Zn$_{4}$Pd$_{2}$GaAl (P-6m2) | DFT-r2SCAN | heat of formation -0.4 eV/atom
Rb$_{3}$KRh$_{2}$O$_{6}$ (C2/m) | DFT-HSE06 | calculated E$_{gap}$ 2.1 eV
LaFe2SiN (Cmcm) | DFT-r2SCAN | electric field gradient (EFG) V$_{zz}$ at silicon nuclei -0.46 ×10²¹ V/m²
Pm-3m MgPd(110)/Pca2$_{1}$ ZrO$_{2}$(110), lattice match 2 | r2SCAN+rVV10 (remark: this method failed a lab check: work of separation) | work of separation W$_{sep}$ 1.27 J/m²
TaCo$_{3}$ (Fmmm) | DFT-r2SCAN | atomic volume 12 Å3/atom [experiment: TaCo3 (Pm-3m): volume 12.36 Å³/atom (diffraction)]
AgInS2 (R-3m), In on Ag's site, in the growth that favours it most | r2SCAN with HSE06 band edges (remark: further charges may be stable) | formation energy ΔE$_{f}$ with the Fermi level at the center of the bandgap -0.16 eV
Na2SrCeTe4 (P2/m) | r2SCAN+rVV10 | Te 5p-band center vs. VBM (occupied states) -1.28 eV
Mg$_{3}$N$_{2}$ (Ia-3), S dopant on a N site (S$_{N}$), site 8a at 0 0 0, in the growth that favours it most | r2SCAN with HSE06 band edges (remark: further charges may be stable) | formation energy ΔE$_{f}$ with the Fermi level at the center of the bandgap 0.16 eV
Ba$_{3}$La$_{2}$Ge$_{2}$Se$_{4}$ (R-3m) | r2SCAN+rVV10 | width of the spectral range with hyperbolic behavior 0.00 eV | chroma 9 | L* colour parameter 54 | a* 9 | b* -2 | lowest plasma energy ħω_p over all polarisations 0.53 eV
Y$_{3}$RhPt$_{2}$ZnIn$_{2}$ (Amm2) | DFT-r2SCAN | incompressibility 108 GPa
RbSnClF2 (Cm) | r2SCAN+rVV10 | heat of formation -2.3 eV/atom
GdCu$_{2}$O$_{4}$ (I4$_{1}$/a), N dopant on an O site (N$_{O}$), 1 in 16 | DFT-r2SCAN (remark: doubtful: it includes the strain energy of another functional's geometry) | ΔE$_{sub}$ 3.9 eV
fluorite-type SnO$_{2}$ (Fm-3m) | DFT-r2SCAN | atomic volume 11 Å3/atom [experiment: SnO2 (P42/mnm): volume 11.91 Å³/atom (diffraction)]
LiMg$_{4}$Pd$_{4}$GeSb$_{3}$ (R3m) | r2SCAN+rVV10 | volumetric mass density 6.55 g/cm^3 | energy above the convex hull of competing phases 36 meV atom⁻¹ | energy of cohesion 3.62 eV/atom | DOS(E$_{F}$) 0.35 per eV per atom
TaSe$_{2}$ (R-3m) | HSE06+D3(BJ) | lowest Γ-point phonon frequency excluding acoustic modes (imaginary reported as negative) 159.5 cm^-1
film of Ru(0001) on Ni$_{2}$Si(100) (Co2Si type) | r2SCAN+rVV10 | work of separation W$_{sep}$ 4.35 J/m² | W$_{ad}$ (capped at 2γ_metal) 4.35 J/m² | wetting angle θ 70 ° | vertical distance across the interface 1.84 Å